Crystal & Space group & System & Method & Static relative permittivity & observed \\
\hline
cadmium gallate & P$\bar{4}$2m & - & DFT-PBEsol & 8.2 & - \\
Ca$_2$Pb$_3$O$_8$ & C2/m & pressure: 5 GPa & DFT-PBEsol & 11.1 & - \\
ordered Ba$_{0.25}$Sr$_{0.75}$Te & Pm$\bar{3}$m & - & r2SCAN and r2SCAN+rVV10 & 10.8 & - \\
TaO(PO4) & P4/n & - & DFT-r2SCAN & 11.5 & - \\
K$_3$AuSe$_2$ & R$\bar{3}$c & - & r2SCAN and r2SCAN+rVV10 & 6.2 & - \\
GdBiO4 & C2/c & - & r2SCAN and PBEsol & 19.6 & - \\
CsH$_2$As & Amm2 & - & DFT-r2SCAN & 9.0 & - \\
ordered Ga$_{0.5}$Al$_{0.5}$As & P$\bar{4}$m2 & shear strain of +5.4% between the [100] and [001] directions & DFT-r2SCAN & 11.8 & - \\
NaBiSSe & R3m & - & DFT-PBEsol & 38.4 & - \\
Mg$_2$ScCr$_3$Se$_8$ & R$\bar{3}$m & - & r2SCAN and PBEsol+U & 13.6 & - \\
gallium(III) phosphide & - & - & DFT-r2SCAN & 11.4 & static permittivity = 10.97 (zinc blende, 300 K, FTIR ellipsometry with Lyddane-Sachs-Teller relation) \\
Cs$_2$SeI$_4$ & I4/mmm & +1.2% (001) biaxial strain & DFT-r2SCAN & 6.7 & - \\